We ran HSE06 on an indium substitutional on germanium (In(Ge)) in Ru2Ge3 in Pbcn, #60 (on the 8d position, fractional coordinates 0.13, 0.4, 0.4) and found that its transition level ε(0/-) measured from the VBM is 0.00 eV and its transition level ε(0/-) measured down from the CBM is 0.87 eV. When KRuAsO6 in P312, #149 is calculated with r2SCAN, the in-plane (ab) electron effective mass is 2.4 mₑ and the electron effective mass along the c axis is 5.9 mₑ. We ran r²SCAN+rVV10 on K4ZnP2S8 in P-1 and found that its energy above the hull (EAH) is 30 meV atom⁻¹, its cohesive energy Ec is 3.48 eV atom⁻¹ and its density ρ is 2.37 g/cm^3. When massicot (lead(II) oxide) (-0.5% isotropic strain within the (100) plane) is calculated with r²SCAN+rVV10, the length of lattice vector a is 5.947 angstrom, the b-axis length is 5.481 angstrom, the cell length c is 4.683 angstrom, the density ρ is 9.713 g/cm^3, the mean NN distance is 2.227 angstrom and the min. O–1NN distance is 2.227 angstrom. Measurements on PbO (Pbcm) find a = 5.891, b = 5.489, c = 4.775 Å (diffraction, on the paper's own axes). Measurements on unstrained PbO (β, orthorhombic (massicot), Pbcm) find a density of 9.6 g/cm³. When K3InP2 in Ibam, #72 is calculated with r2SCAN, the theoretical electronic band gap is 1.23 eV. When ZnO-Ta2O5-TiO2 glass (molar ratio 47.3:18.3:34.3) is calculated with r²SCAN+rVV10 (remark: a learned potential made the glass), the density ρ is 6.097 g/cm^3, the Young's modulus is 92.704 GPa, the mean coordination of the cations is 5.138, the mean bond length is 1.964 angstrom and the formation energy E_f is -2.689 eV atom⁻¹. When Cu8AuAl2 in C2/m is calculated with r2SCAN, the real relative permittivity (n² − k²) at 633 nm is -13 and the imaginary part of the relative permittivity at 633 nm is 6.3. We ran r²SCAN+rVV10 on MgSb2S4 in C2/m, #12 (at T = 300 K) and found that its phonon frequency at 50% of cumulative κ_lat (grain size 100 nm) is 54 1/cm and its phonon frequency at 90% of cumulative κ_lat (grain size 100 nm) is 170 1/cm. We ran r²SCAN+U+rVV10 on Lu2Cu2O5 in Pna21 and found that its incompressibility is 140 GPa. We ran HSE06+D3 on Bi3SbSeTe5 in R3m (at 2 GPa) and found that its theoretical minimum direct band gap is 0.573 eV. We ran r²SCAN+D4 on ErCl2 (erbium dichloride) in R3m, #160 and found that its volume is 25.0 Å3/atom. We ran optB88-vdW on WF5 (tungsten pentafluoride) in C2/c, #15 (+2.4% isotropic strain within the (001) plane) and found that its electronic DOS in a window of about ±0.4 eV centered on the Fermi energy is 0.642 states/eV per atom, its energy difference ΔE with respect to the unstrained lattice is 3.552 meV atom⁻¹ and its avg. in-plane stress (+ = tension) is 1.779 GPa. When a neutral zirconium-site vacancy (V(Zr)) in orthorhombic calcium zirconate in Pnma, #62 (Zr-rich conditions) is calculated with r2SCAN, the change in net magnetic moment is 0.0 μB. We ran HSE06 on Mg on W's site in Mg3WN4 in Pmn21 and found that its transition level ε(3+/2+) measured from the VBM is 0.58 eV, its transition level ε(3+/2+) measured down from the CBM is 4.25 eV, its transition level ε(-/2-) measured from the VBM is 2.46 eV, its transition level ε(-/2-) measured down from the CBM is 2.37 eV, its transition level ε(2-/3-) measured from the VBM is 2.79 eV and its transition level ε(2-/3-) measured down from the CBM is 2.04 eV. We ran r2SCAN on RbBa2Mg2F9 in R3m, #160 and found that its closest Mg–F contact distance is 1.93 angstrom, its closest Ba–F contact distance is 2.67 angstrom and its closest Rb–F contact distance is 2.83 angstrom. We ran r²SCAN+rVV10 on ordered Ca4Sb2.5P0.5 in I-4, #82 and found that its volume is 28.8 Å3/atom. We ran r²SCAN+rVV10 on C26H22Br2N2O4 in P-1, #2 and found that its theoretical smallest valence-to-conduction band separation at the same k-point is 3.72 eV. When LaFe4Al8 in I4/mmm is calculated with r2SCAN, the ΔEf is -0.34 eV atom⁻¹. We ran r2SCAN on ordered Ta0.5Nb0.5Pd in Pmmm, #47 and found that its theoretical electronic band gap is 0.00 eV. We ran r2SCAN on NbPd4Zn5 in P4/mmm, #123 and found that its absorptive part of the interband relative permittivity at 3 eV is 12 and its absorptive part of the interband relative permittivity at 5 eV is 7.3. We ran r²SCAN+rVV10 on Bi3GaTe6 in Cmc21, #36 and found that its energy above the hull (EAH) is 108 meV atom⁻¹, its cohesive energy Ec is 2.76 eV atom⁻¹, its density ρ is 7.13 g/cm^3 and its formation energy with SOC is -0.125 eV atom⁻¹. We ran r²SCAN+rVV10 on Fm-3m LiCl (100) covered by P63/mmc NiAs (10-10) and found that its shortest interatomic distance across the interface is 3.04 angstrom and its interfacial dipole shift is 0.10 eV. When K2TiRuC6 in Fm-3m is calculated with r²SCAN+D3(BJ)-ATM, the ΔEf is 1.52 eV atom⁻¹. When a (100)-oriented inverse Heusler Fe2CoGe surface (half a layer of FeGe termination above FeCo) is calculated with r2SCAN, the magnetization integrated within the sphere around each topmost Fe atom is 3.07 μB and the magnetization integrated within the sphere around each topmost Co atom is 1.56 μB.